Simulation summary

According to r2SCAN+U, CoMgF4 [I4_1md] has an entropy of lattice vibrations at 50 K of 5.4 J/(mol K), an entropy of lattice vibrations at 100 K of 27.6 J/(mol K), an entropy of lattice vibrations at 200 K of 81.0 J/(mol K), an entropy of lattice vibrations at 298 K of 126.6 J/(mol K), an entropy of lattice vibrations at 600 K of 221.4 J/(mol K) and an entropy of lattice vibrations at 1000 K of 295.2 J/(mol K).
According to r2SCAN meta-GGA, SnZn2SiN4 [I-4] has an entropy of lattice vibrations at 50 K of 7.2 J/(mol K), an entropy of lattice vibrations at 100 K of 32.0 J/(mol K), an entropy of lattice vibrations at 200 K of 86.4 J/(mol K), an entropy of lattice vibrations at 298 K of 135.2 J/(mol K), an entropy of lattice vibrations at 600 K of 248.0 J/(mol K) and an entropy of lattice vibrations at 1000 K of 342.4 J/(mol K).
At the r2SCAN meta-GGA level, Ti2NiS4 [C2/m] shows an entropy of lattice vibrations at 50 K of 9.1 J/(mol K), an entropy of lattice vibrations at 100 K of 44.1 J/(mol K), an entropy of lattice vibrations at 200 K of 120.4 J/(mol K), an entropy of lattice vibrations at 298 K of 179.2 J/(mol K), an entropy of lattice vibrations at 600 K of 293.3 J/(mol K) and an entropy of lattice vibrations at 1000 K of 380.8 J/(mol K).
At the r2SCAN+rVV10 level, SbAsSe3 [Pnma] shows an entropy of lattice vibrations at 50 K of 36.5 J/(mol K), an entropy of lattice vibrations at 100 K of 89.5 J/(mol K), an entropy of lattice vibrations at 200 K of 164.0 J/(mol K), an entropy of lattice vibrations at 298 K of 211.5 J/(mol K), an entropy of lattice vibrations at 600 K of 297.0 J/(mol K) and an entropy of lattice vibrations at 1000 K of 360.5 J/(mol K).
At the r2SCAN+rVV10 level, GaTeCl [Pnnm] shows an entropy of lattice vibrations at 50 K of 19.2 J/(mol K), an entropy of lattice vibrations at 100 K of 48.0 J/(mol K), an entropy of lattice vibrations at 200 K of 89.4 J/(mol K), an entropy of lattice vibrations at 298 K of 117.0 J/(mol K), an entropy of lattice vibrations at 600 K of 167.7 J/(mol K) and an entropy of lattice vibrations at 1000 K of 205.5 J/(mol K).
At the r2SCAN meta-GGA level, SrMgGe2O6 [C2/c] shows an entropy of lattice vibrations at 50 K of 10 J/(mol K), an entropy of lattice vibrations at 100 K of 43 J/(mol K), an entropy of lattice vibrations at 200 K of 120 J/(mol K), an entropy of lattice vibrations at 298 K of 186 J/(mol K), an entropy of lattice vibrations at 600 K of 333 J/(mol K) and an entropy of lattice vibrations at 1000 K of 453 J/(mol K).
According to r2SCAN meta-GGA, monoclinic ScKRb2F6 has an entropy of lattice vibrations at 50 K of 55 J/(mol K), an entropy of lattice vibrations at 100 K of 134 J/(mol K), an entropy of lattice vibrations at 200 K of 256 J/(mol K), an entropy of lattice vibrations at 298 K of 341 J/(mol K), an entropy of lattice vibrations at 600 K of 505 J/(mol K) and an entropy of lattice vibrations at 1000 K of 631 J/(mol K).
According to r2SCAN meta-GGA, RuPtYBa3O9 [C2/m] has an entropy of lattice vibrations at 50 K of 40 J/(mol K), an entropy of lattice vibrations at 100 K of 120 J/(mol K), an entropy of lattice vibrations at 200 K of 264 J/(mol K), an entropy of lattice vibrations at 298 K of 376 J/(mol K), an entropy of lattice vibrations at 600 K of 609 J/(mol K) and an entropy of lattice vibrations at 1000 K of 794 J/(mol K).
According to r2SCAN meta-GGA, half-Heusler PtTmSb has an entropy of lattice vibrations at 50 K of 16.2 J/(mol K), an entropy of lattice vibrations at 100 K of 48.3 J/(mol K), an entropy of lattice vibrations at 200 K of 93.6 J/(mol K), an entropy of lattice vibrations at 298 K of 122.1 J/(mol K), an entropy of lattice vibrations at 600 K of 173.7 J/(mol K) and an entropy of lattice vibrations at 1000 K of 211.8 J/(mol K).
At the r2SCAN+rVV10 level, BaDy2S4 [Pnma] shows an entropy of lattice vibrations at 50 K of 26.6 J/(mol K), an entropy of lattice vibrations at 100 K of 81.2 J/(mol K), an entropy of lattice vibrations at 200 K of 172.2 J/(mol K), an entropy of lattice vibrations at 298 K of 235.2 J/(mol K), an entropy of lattice vibrations at 600 K of 352.8 J/(mol K) and an entropy of lattice vibrations at 1000 K of 441.0 J/(mol K).
According to r2SCAN meta-GGA, BaLa2Te5O14 [C2/c] has an entropy of lattice vibrations at 50 K of 68 J/(mol K), an entropy of lattice vibrations at 100 K of 191 J/(mol K), an entropy of lattice vibrations at 200 K of 405 J/(mol K), an entropy of lattice vibrations at 298 K of 568 J/(mol K), an entropy of lattice vibrations at 600 K of 906 J/(mol K) and an entropy of lattice vibrations at 1000 K of 1175 J/(mol K).
At the r2SCAN meta-GGA level, IrP2O7 [P-1] shows an entropy of lattice vibrations at 50 K of 10 J/(mol K), an entropy of lattice vibrations at 100 K of 36 J/(mol K), an entropy of lattice vibrations at 200 K of 94 J/(mol K), an entropy of lattice vibrations at 298 K of 148 J/(mol K), an entropy of lattice vibrations at 600 K of 278 J/(mol K) and an entropy of lattice vibrations at 1000 K of 393 J/(mol K).
At the r2SCAN meta-GGA level, Co3GdB2 [P6/mmm] shows an entropy of lattice vibrations at 50 K of 7.2 J/(mol K), an entropy of lattice vibrations at 100 K of 32.4 J/(mol K), an entropy of lattice vibrations at 200 K of 87.0 J/(mol K), an entropy of lattice vibrations at 298 K of 132.0 J/(mol K), an entropy of lattice vibrations at 600 K of 225.6 J/(mol K) and an entropy of lattice vibrations at 1000 K of 299.4 J/(mol K).
At the r2SCAN meta-GGA level, Ge-III shows an entropy of lattice vibrations at 50 K of 3.5 J/(mol K), an entropy of lattice vibrations at 100 K of 11.0 J/(mol K), an entropy of lattice vibrations at 200 K of 24.0 J/(mol K), an entropy of lattice vibrations at 298 K of 33.0 J/(mol K), an entropy of lattice vibrations at 600 K of 49.8 J/(mol K) and an entropy of lattice vibrations at 1000 K of 62.4 J/(mol K). In experiments on Ge (phase not stated), the standard entropy is 7.432 cal/(mol K) (298 K, crystalline).
According to r2SCAN+rVV10, Ba(OH)I·4H2O [P-1] has an entropy of lattice vibrations at 50 K of 40 J/(mol K), an entropy of lattice vibrations at 100 K of 98 J/(mol K), an entropy of lattice vibrations at 200 K of 195 J/(mol K), an entropy of lattice vibrations at 298 K of 272 J/(mol K), an entropy of lattice vibrations at 600 K of 443 J/(mol K) and an entropy of lattice vibrations at 1000 K of 594 J/(mol K).
According to r2SCAN meta-GGA, NbSmNaKO5 [P4/nmm] has an entropy of lattice vibrations at 50 K of 18.9 J/(mol K), an entropy of lattice vibrations at 100 K of 62.1 J/(mol K), an entropy of lattice vibrations at 200 K of 145.8 J/(mol K), an entropy of lattice vibrations at 298 K of 212.4 J/(mol K), an entropy of lattice vibrations at 600 K of 350.1 J/(mol K) and an entropy of lattice vibrations at 1000 K of 460.8 J/(mol K).
At the r2SCAN meta-GGA level, IrTiSi [Pnma] shows an entropy of lattice vibrations at 50 K of 6.0 J/(mol K), an entropy of lattice vibrations at 100 K of 23.4 J/(mol K), an entropy of lattice vibrations at 200 K of 56.7 J/(mol K), an entropy of lattice vibrations at 298 K of 81.6 J/(mol K), an entropy of lattice vibrations at 600 K of 130.5 J/(mol K) and an entropy of lattice vibrations at 1000 K of 168.0 J/(mol K).
According to r2SCAN meta-GGA, Cu2Sc [I4/mmm] has an entropy of lattice vibrations at 50 K of 9.6 J/(mol K), an entropy of lattice vibrations at 100 K of 34.2 J/(mol K), an entropy of lattice vibrations at 200 K of 74.4 J/(mol K), an entropy of lattice vibrations at 298 K of 102.0 J/(mol K), an entropy of lattice vibrations at 600 K of 152.7 J/(mol K) and an entropy of lattice vibrations at 1000 K of 190.5 J/(mol K).
At the r2SCAN+rVV10 level, Sn2InBi3Se8 [C2/m] shows an entropy of lattice vibrations at 50 K of 125 J/(mol K), an entropy of lattice vibrations at 100 K of 287 J/(mol K), an entropy of lattice vibrations at 200 K of 503 J/(mol K), an entropy of lattice vibrations at 298 K of 637 J/(mol K), an entropy of lattice vibrations at 600 K of 878 J/(mol K) and an entropy of lattice vibrations at 1000 K of 1056 J/(mol K).
According to r2SCAN meta-GGA, hexagonal close-packed Y has an entropy of lattice vibrations at 50 K of 5.7 J/(mol K), an entropy of lattice vibrations at 100 K of 17.1 J/(mol K), an entropy of lattice vibrations at 200 K of 32.5 J/(mol K), an entropy of lattice vibrations at 298 K of 42.1 J/(mol K), an entropy of lattice vibrations at 600 K of 59.3 J/(mol K) and an entropy of lattice vibrations at 1000 K of 72.0 J/(mol K). Experiment gives Y (P63/mmc) a standard entropy of 44.4 J/(mol K) (298.15 K, evaluated compilation).
At the r2SCAN+rVV10 level, Mg4Te3S [Pmn2_1] shows an entropy of lattice vibrations at 50 K of 44.0 J/(mol K), an entropy of lattice vibrations at 100 K of 105.6 J/(mol K), an entropy of lattice vibrations at 200 K of 207.2 J/(mol K), an entropy of lattice vibrations at 298 K of 277.6 J/(mol K), an entropy of lattice vibrations at 600 K of 411.2 J/(mol K) and an entropy of lattice vibrations at 1000 K of 512.0 J/(mol K).
According to r2SCAN+U, W2Mn2LaSr3O12 [P1] has an entropy of lattice vibrations at 50 K of 38 J/(mol K), an entropy of lattice vibrations at 100 K of 134 J/(mol K), an entropy of lattice vibrations at 200 K of 322 J/(mol K), an entropy of lattice vibrations at 298 K of 472 J/(mol K), an entropy of lattice vibrations at 600 K of 782 J/(mol K) and an entropy of lattice vibrations at 1000 K of 1028 J/(mol K).
According to r2SCAN meta-GGA, ZnTi2N [P6_3/mmc] has an entropy of lattice vibrations at 50 K of 6.4 J/(mol K), an entropy of lattice vibrations at 100 K of 24.0 J/(mol K), an entropy of lattice vibrations at 200 K of 60.8 J/(mol K), an entropy of lattice vibrations at 298 K of 90.4 J/(mol K), an entropy of lattice vibrations at 600 K of 152.4 J/(mol K) and an entropy of lattice vibrations at 1000 K of 201.6 J/(mol K).
At the r2SCAN+rVV10 level, LiAlP2S6 [C2/c] shows an entropy of lattice vibrations at 50 K of 17 J/(mol K), an entropy of lattice vibrations at 100 K of 62 J/(mol K), an entropy of lattice vibrations at 200 K of 158 J/(mol K), an entropy of lattice vibrations at 298 K of 235 J/(mol K), an entropy of lattice vibrations at 600 K of 392 J/(mol K) and an entropy of lattice vibrations at 1000 K of 515 J/(mol K).
At the r2SCAN meta-GGA level, Zr3Ge [P4_2/n] shows an entropy of lattice vibrations at 50 K of 12.0 J/(mol K), an entropy of lattice vibrations at 100 K of 45.6 J/(mol K), an entropy of lattice vibrations at 200 K of 100.8 J/(mol K), an entropy of lattice vibrations at 298 K of 138.0 J/(mol K), an entropy of lattice vibrations at 600 K of 206.0 J/(mol K) and an entropy of lattice vibrations at 1000 K of 256.4 J/(mol K).
According to r2SCAN meta-GGA, WC-type MoN [P-6m2] has an entropy of lattice vibrations at 50 K of 1.2 J/(mol K), an entropy of lattice vibrations at 100 K of 7.6 J/(mol K), an entropy of lattice vibrations at 200 K of 24.0 J/(mol K), an entropy of lattice vibrations at 298 K of 38.6 J/(mol K), an entropy of lattice vibrations at 600 K of 69.6 J/(mol K) and an entropy of lattice vibrations at 1000 K of 94.0 J/(mol K).
At the r2SCAN meta-GGA level, AlYS3 [Pnma] shows an entropy of lattice vibrations at 50 K of 9.0 J/(mol K), an entropy of lattice vibrations at 100 K of 35.5 J/(mol K), an entropy of lattice vibrations at 200 K of 91.0 J/(mol K), an entropy of lattice vibrations at 298 K of 133.5 J/(mol K), an entropy of lattice vibrations at 600 K of 215.5 J/(mol K) and an entropy of lattice vibrations at 1000 K of 278.0 J/(mol K).
At the r2SCAN+rVV10 level, PtBa3S2 [Immm] shows an entropy of lattice vibrations at 50 K of 48.0 J/(mol K), an entropy of lattice vibrations at 100 K of 115.8 J/(mol K), an entropy of lattice vibrations at 200 K of 207.0 J/(mol K), an entropy of lattice vibrations at 298 K of 264.0 J/(mol K), an entropy of lattice vibrations at 600 K of 367.2 J/(mol K) and an entropy of lattice vibrations at 1000 K of 443.4 J/(mol K).
According to r2SCAN meta-GGA, ScCoSr2PO3 [P4/nmm] has an entropy of lattice vibrations at 50 K of 16.0 J/(mol K), an entropy of lattice vibrations at 100 K of 57.6 J/(mol K), an entropy of lattice vibrations at 200 K of 139.2 J/(mol K), an entropy of lattice vibrations at 298 K of 201.6 J/(mol K), an entropy of lattice vibrations at 600 K of 328.8 J/(mol K) and an entropy of lattice vibrations at 1000 K of 427.2 J/(mol K).
According to r2SCAN+rVV10, W3MoSe2S6 [P3m1] has an entropy of lattice vibrations at 50 K of 20 J/(mol K), an entropy of lattice vibrations at 100 K of 72 J/(mol K), an entropy of lattice vibrations at 200 K of 191 J/(mol K), an entropy of lattice vibrations at 298 K of 287 J/(mol K), an entropy of lattice vibrations at 600 K of 480 J/(mol K) and an entropy of lattice vibrations at 1000 K of 629 J/(mol K).
At the r2SCAN meta-GGA level, BaEu2PtO5 [P-4b2] shows an entropy of lattice vibrations at 50 K of 25.2 J/(mol K), an entropy of lattice vibrations at 100 K of 82.8 J/(mol K), an entropy of lattice vibrations at 200 K of 180.9 J/(mol K), an entropy of lattice vibrations at 298 K of 253.8 J/(mol K), an entropy of lattice vibrations at 600 K of 397.8 J/(mol K) and an entropy of lattice vibrations at 1000 K of 509.4 J/(mol K).
At the r2SCAN+rVV10 level, Zn(NH3)CO3 [Pna21] shows an entropy of lattice vibrations at 50 K of 16.2 J/(mol K), an entropy of lattice vibrations at 100 K of 45.0 J/(mol K), an entropy of lattice vibrations at 200 K of 96.3 J/(mol K), an entropy of lattice vibrations at 298 K of 137.7 J/(mol K), an entropy of lattice vibrations at 600 K of 233.1 J/(mol K) and an entropy of lattice vibrations at 1000 K of 321.3 J/(mol K).